{"compound": "Y2Sc3Pd4Si6", "space_group": "Immm", "method": "r2SCAN meta-GGA", "electrons per atom (filled shells, Y 4d)": 2.3, "band centre from the Fermi level (filled shells, Y 4d) [eV]": -2.93, "electrons per atom (filled shells, Sc 3d)": 1.8, "band centre from the Fermi level (filled shells, Sc 3d) [eV]": -2.02, "electrons per atom (filled shells, Pd 4d)": 9.2, "band centre from the Fermi level (filled shells, Pd 4d) [eV]": -3.83}
{"compound": "HZO", "space_group": "P2/c", "method": "r2SCAN, of the electrons alone, at long wavelengths", "birefringence": 0.084, "refractive index": 2.131}
{"compound": "GaAl3As3Sb", "space_group": "P3m1", "method": "HSE06 hybrid DFT", "computed band gap [eV]": 0.90}
{"compound": "Na2Ce2NpS6", "space_group": "C2/m", "method": "r2SCAN+rVV10", "energy above hull [meV/atom]": 63, "cohesive energy [eV/atom]": 5.10, "density [g/cm³]": 4.40, "formation energy with spin-orbit coupling [eV/atom]": -1.977}
{"compound": "K2MnS2", "space_group": "Ibam", "method": "r2SCAN+SOC", "magnetic anisotropy energy [meV per magnetic atom]": 0.0040}
{"compound": "CePuAs2", "space_group": "P4/mmm", "method": "r2SCAN+rVV10", "formation energy [eV per atom]": -1.54}
{"compound": "CrNi15Sb4", "space_group": "P4/mmm", "method": "r2SCAN meta-GGA", "magnetic moment [μB per atom]": 0.20}
{"compound": "MnRuCoAl", "space_group": "F-43m", "method": "HSE06 hybrid DFT", "magnetic moment [μB per atom]": 1.43}
{"compound": "Ti3Ag4", "space_group": "I4/mmm", "method": "PET-OMat-S (machine-learned potential)", "bulk modulus [GPa]": 109}
{"compound": "alunite (KAl3(SO4)2(OH)6)", "experiment": "volume = 9.42 Å³/atom (diffraction)", "method": "vdW-DF-cx", "volume [Å³ per atom]": 9.4}
{"compound": "bismuth scandate", "space_group": "Pnma", "system": "valence-band holes", "method": "r2SCAN+SOC", "Seebeck coefficient at 600 K (doping 1e+18 per cm³) [μV/K]": 775, "Seebeck coefficient at 600 K (doping 1e+19 per cm³) [μV/K]": 577, "Seebeck coefficient at 600 K (doping 1e+20 per cm³) [μV/K]": 379, "Seebeck coefficient at 600 K (doping 1e+21 per cm³) [μV/K]": 184}
{"compound": "Ba2ZnGe3", "space_group": "P63/mmc", "method": "r2SCAN meta-GGA", "quadrupole coupling size (Zn) [MHz]": 32.1, "highest NQR line (Zn) [MHz]": 9.63}
{"compound": "Ti2Co3Ni3", "space_group": "Pmmm", "method": "r2SCAN meta-GGA", "remark": "metallic, and in good metals electrons carry most of the heat", "bulk over shear modulus": 1.82, "longitudinal sound speed [km/s]": 6.52, "transverse sound speed [km/s]": 3.67, "mean sound speed [km/s]": 4.08, "Debye temperature [K]": 540, "minimum lattice thermal conductivity [W/(m K)]": 1.5}
{"compound": "Ni5InSi", "space_group": "P4/mmm", "method": "r2SCAN meta-GGA", "plasma frequency [eV]": 4.04, "rms Fermi velocity [×10⁵ m/s]": 3.39, "resistivity times mean free path [×10⁻¹⁶ Ω m²]": 11.9, "lowest plasma frequency [eV]": 3.89, "highest plasma frequency [eV]": 4.34, "resistivity times mean free path along best axis [×10⁻¹⁶ Ω m²]": 10.2}
{"compound": "LaZn3P3", "space_group": "P63/mmc", "method": "r2SCAN meta-GGA", "electrons per atom (filled shells, La 5d)": 2.1, "electrons per atom (filled shells, La 4f)": 0.2, "band centre from the valence band top (filled shells, La 4f) [eV]": -2.00, "electrons per atom (filled shells, Zn 3d)": 10, "band centre from the valence band top (filled shells, Zn 3d) [eV]": -7.28, "electrons per atom (filled shells, P 3p)": 4.4}
{"compound": "Bi2OSe2", "space_group": "C2/m", "method": "r2SCAN+D3(BJ)", "electron effective mass [electron masses]": 0.23}
{"compound": "YOF", "space_group": "Pnma", "system": "O vacancy, in the growth that favours it most", "method": "r2SCAN with HSE06 band edges", "formation energy with Fermi level at valence band top (charge +2) [eV]": -7.30, "formation energy with Fermi level at valence band top (charge +1) [eV]": -3.69, "formation energy with Fermi level at valence band top (charge 0) [eV]": 0.71, "formation energy with Fermi level at valence band top (charge -1) [eV]": 6.70}
{"compound": "Pd4CuAu4", "space_group": "I4/mmm", "method": "r2SCAN meta-GGA", "mean Bader charge (Pd) [e]": 0.02, "mean Bader charge (Cu) [e]": 0.43, "mean Bader charge (Au) [e]": -0.13}
{"compound": "Hf2GaN(10-12) slab", "space_group": "P63/mmc", "method": "r2SCAN meta-GGA", "surface energy [J/m²]": 1.92}
{"compound": "Ta2Ru7Co", "space_group": "P3m1", "method": "PET-OMat-S (machine-learned potential)", "volume [Å³ per atom]": 14.4}
{"compound": "LiCo2O4", "space_group": "P2/m", "method": "r2SCAN+U", "mean on site force constant (Li) [N/m]": 40, "mean on site force constant (Co) [N/m]": 537, "mean on site force constant (O) [N/m]": 256}
{"compound": "F interstitial at the ScSi(010)/Si(001) interface", "system": "1.69×10¹⁴/cm²", "method": "HSE06 hybrid DFT", "remark": "the Fermi level reaches a band edge; an idealized interface; the same calculation in r2SCAN failed its lab check", "electron barrier [eV]": 0.00, "hole barrier [eV]": 1.15}
{"compound": "Na6InF12", "space_group": "R-3", "method": "HSE06 hybrid DFT", "computed least direct gap [eV]": 3.11}
{"compound": "Gd6PoO12", "space_group": "R-3", "method": "r2SCAN meta-GGA", "energy above hull [meV/atom]": 0.0, "cohesive energy [eV/atom]": 6.36, "density [g/cm³]": 8.08, "formation energy with spin-orbit coupling [eV/atom]": -3.147}